When Ag2GeS3 (Cmc21) is measured, the smallest direct gap is 2.13 eV (powder, UV-vis diffuse reflectance) and the band gap is 1.98 eV (optical absorption edge). Within HSE06, orthorhombic Ag2GeS3 (Imm2) is found to have a calculated minimum direct band gap of 0.88 eV, a calculated band-gap energy (incl. SOC) of 0.79 eV and a calculated lowest direct bandgap including spin-orbit interaction of 0.87 eV.
CeCo4B4-type YRh4B4 was studied in r2SCAN, where its formation energy per atom equals -0.64 eV atom⁻¹.
Within r²SCAN+rVV10, the (3 2 1) facet of full-Heusler Sr2AuBi is found to have a γ_surf of 0.71 J/m^2.
Within r2SCAN, monoclinic Ti2V4MoWSi4 (Cm) is found to have an average volume per atom of 13.9 Å³ per atom.
Al substituting for Ge in Fe13Ge3 (Pm-3m) (1 in 6) was studied in r2SCAN, where its unit cell dimension a equals 5.770 angstrom, its average distance from the dopant site to its 8 nearest neighbors equals 2.520 angstrom and its relative change in mean atomic volume equals 0.054 %.
triclinic Ag2W2O7 (P-1) was studied in r²SCAN + SOC, where its thermopower S (undoped, T = 900 K) equals -692 μV K⁻¹.
As measured, KF (Fm-3m) has a cohesive energy of 175.8 kcal/mol. As measured, KF (cubic, Fm-3m) has a density of 2.48 g/cm³ (298 K). Within r2SCAN, hexagonal KF (P63/mmc) is found to have a crystal density of 2.58 g/cm³, an E_compound − E_competing phases of 28 meV atom⁻¹ and an atomization energy per atom of 3.77 eV atom⁻¹.
Within r2SCAN, orthorhombic In5Sb (Amm2) is found to have an electric field gradient V_zz at Sb of 5.78 ×10²¹ V/m², an EFG asymmetry parameter η at the Sb site of 0.34, a magnitude of C_Q(Sb) of 75.9 MHz and a highest Sb NQR frequency of 22.3 MHz.
monoclinic NaMoF4 (P21/c) was studied in HSE06, where its calculated energy gap equals 4.05 eV.
Within r2SCAN, orthorhombic CaCd2 (Imma) is found to have an elastic constant C44 of 12.7 GPa, an elastic constant C55 of 23.2 GPa and an elastic constant C66 of 14.7 GPa.
Within r2SCAN, orthorhombic Ba2Ag3Ga (Imm2) (remark: metallic, and in good metals electrons carry most of the heat) is found to have a B/G ratio of 3.01, a v_l of 2.92 km s⁻¹, a shear wave velocity of 1.40 km s⁻¹, a Debye-averaged speed of sound of 1.58 km s⁻¹, a Θ_D of 152 K and a minimum lattice thermal conductivity of 0.33 W m-1 K-1.
Within r²SCAN + SOC, electrons in Fe2TiSi (Fm-3m) (remark: The undoped crystal's own electrons and holes change the coefficient by 10 μV/K or more up to 10¹⁸ per cm³ at 600 K and up to 10²⁰ at 900 K, and the second set's often at heavier doping and lower temperature too. Those values, of which some even have their sign reversed, hang on the gap, and on giving electrons and holes the same relaxation time) is found to have a thermopower at 600 K for a doping level of 1e+18 cm⁻³ of -616 μV K⁻¹, a thermopower at 600 K for a doping level of 1e+19 cm⁻³ of -638 μV K⁻¹, a thermopower at 600 K for a doping level of 1e+20 cm⁻³ of -443 μV K⁻¹ and a thermopower at 600 K for a doping level of 1e+21 cm⁻³ of -246 μV K⁻¹.
Within r2SCAN, orthorhombic Fe6GaB2 (Immm) is found to have a magnetic moment of 1.60 Bohr magnetons per atom.
rhombohedral Sc2InAl2N5 (R-3m) was studied in PBEsol, where its frequency of the lowest Γ-point optical mode (negative values denote imaginary frequencies) equals 99.69 1/cm, its average high-frequency dielectric constant equals 8.589, its Tr(κ_L)/3 at 300 K equals 11.10 W m-1 K-1, its κ_ph(300 K) perpendicular to the c axis equals 13.56 W m-1 K-1, its lattice thermal conductivity in the c direction at 300 K equals 6.173 W m-1 K-1 and its orientation-averaged phonon thermal conductivity at 300 K for isotopically pure material equals 11.11 W m-1 K-1.
Within HSE06, monoclinic K2Ce3S6 (C2/m) is found to have a max abs(m) in Ce atomic spheres of 0.98 Bohr magnetons.
monoclinic Ba5SrO6 (C2/m) was studied in r2SCAN, where its electron effective mass at 35° from the normal to the ab plane equals 0.50 mₑ, its electron effective mass along b equals 0.51 mₑ and its effective electron mass at 35° to the a direction equals 0.56 mₑ.
La3Pd2In9 (Immm) was studied in r2SCAN, where its elastic constant C11 equals 124 GPa, its elastic constant C12 equals 54.2 GPa, its elastic constant C13 equals 42.3 GPa, its elastic constant C22 equals 77.2 GPa, its elastic constant C23 equals 44.1 GPa and its elastic constant C33 equals 119 GPa.
Within HSE06, rhombohedral KBiScOsO6 (R3) is found to have a magnetic moment of 0.00 Bohr magnetons per atom.
Within PBEsol, the (11-20) surface of Mg2CdHgSe4 (P3m1) (8.6 Å film) is found to have a CBM depth below vacuum of 4.21 eV.
InGa3P3Sb (P3m1) (+1.6% biaxial strain in the (11-20) plane, other dimensions held) was studied in optPBE-vdW, where its E(ε) − E(0) equals 5.112 meV atom⁻¹ and its mean biaxial stress (tension positive) equals 2.118 GPa.
A neutral He interstitial in VMnAl2 (P4/mmm) (32-atom cell, from the pure elements) was studied in r²SCAN+rVV10 (remark: doubtful: it includes the strain energy of another functional's geometry), where its energy of formation equals 4.65 eV.
Within HSE06, orthorhombic BaBiO(BO3) (Pnma) is found to have a calculated energy gap of 4.98 eV.
Within r2SCAN, βII-Li2ZnSiO4 is found to have an average on-site force constant of Li of 84 N/m, an average on-site force constant of Zn of 185 N/m, an average on-site force constant of Si of 726 N/m and an average on-site force constant of O of 290 N/m.
Within r2SCAN, tetragonal Zr2Pd (I4/mcm) (remark: elastically unstable) is found to have an elastic constant C11 of 165 GPa, an elastic constant C12 of 141 GPa, an elastic constant C13 of 89.2 GPa, an elastic constant C33 of 199 GPa, an elastic constant C44 of 14.1 GPa and an elastic constant C66 of -3.1 GPa.
Within r²SCAN + SOC, triclinic AgIn3Se5 (P1) (remark: The undoped crystal's own electrons and holes change the coefficient by 10 μV/K or more up to 10¹⁸ per cm³ at 900 K, and the second set's often at heavier doping and lower temperature too. Those values hang on the gap, and on giving electrons and holes the same relaxation time. r2SCAN usually makes a gap too narrow. HSE06 gives these bands a gap of 1.28 eV) is found to have a ratio of electrical conductivity to relaxation time at 600 K without doping of 0.00093 ×10¹⁸ per Ω m s and a ratio of electrical conductivity to relaxation time at 900 K without doping of 0.030 ×10¹⁸ per Ω m s.
monoclinic SnGe3Se3Te (Pm) (+2.4% biaxial strain in the (001) plane) was studied in LDA, where its reciprocal of the direction-averaged inverse hole effective mass equals 0.499 mₑ.
monoclinic BaSr2In2As4 (C2/m) was studied in r²SCAN+rVV10, where its energy above the ground-state hull equals 90 meV atom⁻¹, its atomization energy per atom equals 3.61 eV atom⁻¹ and its crystal density equals 5.35 g/cm³.
tetragonal TbPO4 was studied in optB86b-vdW, where its elastic constant C33 equals 362 GPa, its elastic constant C44 equals 71.7 GPa and its elastic constant C66 equals 15.2 GPa.
The (1 1 0) facet of orthorhombic SrCo(AsO4)(OH) (P212121) (terminated by O over O, Sr and AsO2, from the bulk band edges) was studied in HSE06, where its surface ionisation energy equals 6.93 eV.
Within r2SCAN, monoclinic NbOBr2 (C2) is found to have a Kurtz–Perry effective second-harmonic generation coefficient d_KP of 10.5 pm/V, a largest second-harmonic generation d coefficient for all-parallel polarisations of 25.5 pm/V and a Miller's delta of 0.121 pm/V.
monoclinic CsLiPaTe4 (P21/m) was studied in r²SCAN+rVV10, where its electronic density of states at the Fermi level N(E_F) equals 0.16 per eV per atom.
Within r2SCAN, orthorhombic Ca3Pd2Ge2 (Pbcm) is found to have an electron occupation of the 4d subshell per palladium atom of 9.5, an occupied Pd 4d band centre relative to E_F of -3.44 eV, an electron occupation of the 4s subshell per germanium atom of 1.6, an occupied Ge 4s band centre relative to E_F of -8.53 eV, an electron occupation of the 4p subshell per germanium atom of 3.7 and an occupied Ge 4p band centre relative to E_F of -2.27 eV.